DFT (r2SCAN) gives Nb3Se4 (space group C2/m) a B0 of 91 GPa.
PET-OMat-S (machine-learned potential) gives TiWNiAl₅ (space group P2, #3) a B0 of 132 GPa.
r2SCAN+rVV10 gives Bi3Te4 (space group Cmmm) a B0 of 39 GPa.
DFT (r2SCAN) gives SrPt₂ZnIn (space group I-4m2, #119) a B0 of 94 GPa.
vdW-DF-cx gives tungsten tetraboride (WB₄) (space group P6₃/mmc, #194) a B0 of 299 GPa. In the lab, WB4 (hexagonal hP10, P63/mmc) shows a bulk modulus of 262.5 GPa (single crystal, 295 K, single-crystal X-ray diffraction under pressure to 54 GPa).
DFT (r2SCAN) gives La₂Ru₃Zn (space group R-3m, #166) a B0 of 122 GPa.
DFT (r2SCAN) gives ordered LiTa₀.₇₅Nb₀.₂₅O₃ (space group R3, #146) a B0 of 129 GPa.
hybrid DFT (HSE06) predicts that Ir₂Zn₃ (space group P-3m1, #164) has a B0 of 152 GPa.